First-principles data

AsTe2 in #12 by HSE06 => calculated E_g 0.0 eV
LaZrAgN in #63, +2% (100) biaxial strain by PBEsol => calculated E_g 0.0 eV
Y4PdTe2Se in #10 by HSE06 => calculated E_g 0.0 eV
Na2CaPbF6 in #146 by r²SCAN => calculated E_g 5.3 eV
BaAg4As2 in P42/mnm by r2SCAN+SOC => calculated E_g 0.0 eV
ScTiP2 in R-3m, at 5 GPa by r²SCAN => calculated E_g 0.0 eV
Nb2As in #62 by r²SCAN => calculated E_g 0.0 eV
GeCl2Br2 in C2/c, at 4.5 GPa by HSE06+D3 => calculated E_g 4.5 eV
Zr2GeC MAX phase by r²SCAN => calculated E_g 0.0 eV
TeSe3O in #1, uniaxially strained by +3% along [010] by B3PW91 => calculated E_g 2.2 eV
MnNi9Ge2 in #123 by r²SCAN => calculated E_g 0.0 eV
A15 elemental iron in #223 by r2SCAN-L => calculated E_g 0.0 eV; vs expt.: Fe (Im-3m): band gap 0 eV (a metal, no gap)